Computed values

Calculations on tungsten (W) with PET-OMAD-S (machine-learned potential) yield a mean linear thermal expansion coefficient at 300 K of 5.195 10⁻⁶/K, a mean Grüneisen parameter at 300 K of 1.825, a heat capacity at constant pressure at 300 K of 24.00 J/(mol K) and an entropy at 298.15 K of 33.84 J/(mol K). Experiment gives it a linear thermal expansion coefficient of 4.5 10⁻⁶/K (α, bcc), a Grüneisen parameter of 1.55, a heat capacity of 24.3 J/(mol K) (bcc, 298.15 K) and a standard entropy of 32.7 J/(mol K) (298.15 K). Calculations on La₂PTe (P4/mmm) with PET-OMAD-S (machine-learned potential) yield a mean linear thermal expansion coefficient at 300 K of 18.30 10⁻⁶/K, a mean Grüneisen parameter at 300 K of 2.689, a heat capacity at constant pressure at 300 K of 101.12 J/(mol K) and an entropy at 298.15 K of 170.92 J/(mol K). With DFT-PBEsol, we obtain for Au (Fm-3m) a mean linear thermal expansion coefficient at 300 K of 14.56 10⁻⁶/K, a mean Grüneisen parameter at 300 K of 3.191, a heat capacity at constant pressure at 300 K of 25.73 J/(mol K) and an entropy at 298.15 K of 48.02 J/(mol K). Experiment gives it a linear thermal expansion coefficient of 14.2 10⁻⁶/K (annealed), a Grüneisen parameter of 3.17 (298 K, heat capacity taken from Debye model, expansion and bulk modulus), a heat capacity of 25.7 J/(mol K) (298 K) and a standard entropy of 47.4 J/(mol K) (fcc, 298.15 K). Calculations on Ti₃SiRu₄ (Im-3m) with PET-OMAD-S (machine-learned potential) yield a mean linear thermal expansion coefficient at 300 K of 7.476 10⁻⁶/K, a mean Grüneisen parameter at 300 K of 1.841, a heat capacity at constant pressure at 300 K of 181.60 J/(mol K) and an entropy at 298.15 K of 198.88 J/(mol K). With DFT-PBEsol, we obtain for Ga₄As₃N (P-43m) a mean linear thermal expansion coefficient at 300 K of 6.461 10⁻⁶/K, a mean Grüneisen parameter at 300 K of 0.842, a heat capacity at constant pressure at 300 K of 181.52 J/(mol K) and an entropy at 298.15 K of 244.00 J/(mol K). Calculations on bcc tantalum (Ta) with DFT-PBEsol yield a mean linear thermal expansion coefficient at 300 K of 6.644 10⁻⁶/K, a mean Grüneisen parameter at 300 K of 1.753, a heat capacity at constant pressure at 300 K of 25.42 J/(mol K) and an entropy at 298.15 K of 41.15 J/(mol K). Experiment gives it a linear thermal expansion coefficient of 6.5 10⁻⁶/K (300 K, experiment column), a Grüneisen parameter of 1.66 (298 K, heat capacity taken from Debye model, expansion and bulk modulus), a heat capacity of 25.3 J/(mol K) (273 to 373 K, mean over range) and a standard entropy of 9.9 cal/(mol K) (298 K). With DFT-PBEsol, we obtain for aluminum antimonide (AlSb) a mean linear thermal expansion coefficient at 300 K of 3.929 10⁻⁶/K, a mean Grüneisen parameter at 300 K of 0.488, a heat capacity at constant pressure at 300 K of 45.64 J/(mol K) and an entropy at 298.15 K of 66.52 J/(mol K). Experiment gives it a linear thermal expansion coefficient of 4.2 10⁻⁶/K (300 K), a Grüneisen parameter of 0.6 (high-temperature value, thermal expansion), a heat capacity of 11.07 cal/(mol K) (298 K) and a standard entropy of 15.53 cal/(mol K) (298 K). With DFT-PBEsol, we obtain for luzonite-type InGa₃P₄ a mean linear thermal expansion coefficient at 300 K of 5.042 10⁻⁶/K, a mean Grüneisen parameter at 300 K of 0.700, a heat capacity at constant pressure at 300 K of 177.04 J/(mol K) and an entropy at 298.15 K of 222.80 J/(mol K). With DFT-PBEsol, we obtain for Al (Fm-3m) a mean linear thermal expansion coefficient at 300 K of 19.06 10⁻⁶/K, a mean Grüneisen parameter at 300 K of 2.012, a heat capacity at constant pressure at 300 K of 23.80 J/(mol K) and an entropy at 298.15 K of 26.71 J/(mol K). In the lab, it shows a linear thermal expansion coefficient of 23.6 10⁻⁶/K (wrought), a Grüneisen parameter of 2.17 (293 K, from expansion), a heat capacity of 24.3 J/(mol K) (at STP) and a standard entropy of 28.3 J/(mol K) (298.15 K, evaluated compilation). Calculations on CuRh₃ (Pm-3m) with DFT-PBEsol yield a mean linear thermal expansion coefficient at 300 K of 9.369 10⁻⁶/K, a mean Grüneisen parameter at 300 K of 2.297, a heat capacity at constant pressure at 300 K of 100.52 J/(mol K) and an entropy at 298.15 K of 132.72 J/(mol K). With PET-OMAD-S (machine-learned potential), we obtain for rock-salt BaS (Fm-3m) (at 1.5 GPa) a mean linear thermal expansion coefficient at 300 K of 13.77 10⁻⁶/K, a mean Grüneisen parameter at 300 K of 1.590, a heat capacity at constant pressure at 300 K of 48.92 J/(mol K) and an entropy at 298.15 K of 78.44 J/(mol K). Experiment gives BaS (Fm-3m) at ambient pressure a heat capacity of 11.8 cal/(mol K) (293 K) and a standard entropy of 78.2 J/(mol K) (298.15 K, evaluated compilation). Experiment gives BaS (cubic, Fm-3m) at ambient pressure a linear thermal expansion coefficient of 12 10⁻⁶/K (298 to 1273 K). With PET-OMAD-S (machine-learned potential), we obtain for rock-salt strontium telluride (SrTe) a mean linear thermal expansion coefficient at 300 K of 14.04 10⁻⁶/K, a mean Grüneisen parameter at 300 K of 1.233, a heat capacity at constant pressure at 300 K of 49.70 J/(mol K) and an entropy at 298.15 K of 92.12 J/(mol K). With DFT-PBEsol, we obtain for ZnHg₃Te₄ (P-43m) a mean linear thermal expansion coefficient at 300 K of 6.698 10⁻⁶/K, a mean Grüneisen parameter at 300 K of 0.714, a heat capacity at constant pressure at 300 K of 196.00 J/(mol K) and an entropy at 298.15 K of 400.48 J/(mol K). With DFT-PBEsol, we obtain for HfNb₃C₄ (Pm-3m) a mean linear thermal expansion coefficient at 300 K of 5.416 10⁻⁶/K, a mean Grüneisen parameter at 300 K of 1.811, a heat capacity at constant pressure at 300 K of 149.76 J/(mol K) and an entropy at 298.15 K of 139.68 J/(mol K). Calculations on magnesium telluride (MgTe) (Fm-3m) with PET-OMAD-S (machine-learned potential) yield a mean linear thermal expansion coefficient at 300 K of 14.36 10⁻⁶/K, a mean Grüneisen parameter at 300 K of 1.416, a heat capacity at constant pressure at 300 K of 48.96 J/(mol K) and an entropy at 298.15 K of 81.08 J/(mol K). Experimentally, MgTe (hexagonal, P63mc) has a standard entropy of 74.5 J/(mol K) (298 K). Calculations on rock-salt ScN (Fm-3m) with DFT-PBEsol yield a mean linear thermal expansion coefficient at 300 K of 7.642 10⁻⁶/K, a mean Grüneisen parameter at 300 K of 1.752, a heat capacity at constant pressure at 300 K of 38.18 J/(mol K) and an entropy at 298.15 K of 29.92 J/(mol K). Measurements on it find a linear thermal expansion coefficient of 8.4 10⁻⁶/K (face-centred cubic, 293 to 1343 K), a heat capacity of 37 J/(mol K) and a standard entropy of 29.7 J/(mol K) (298.15 K).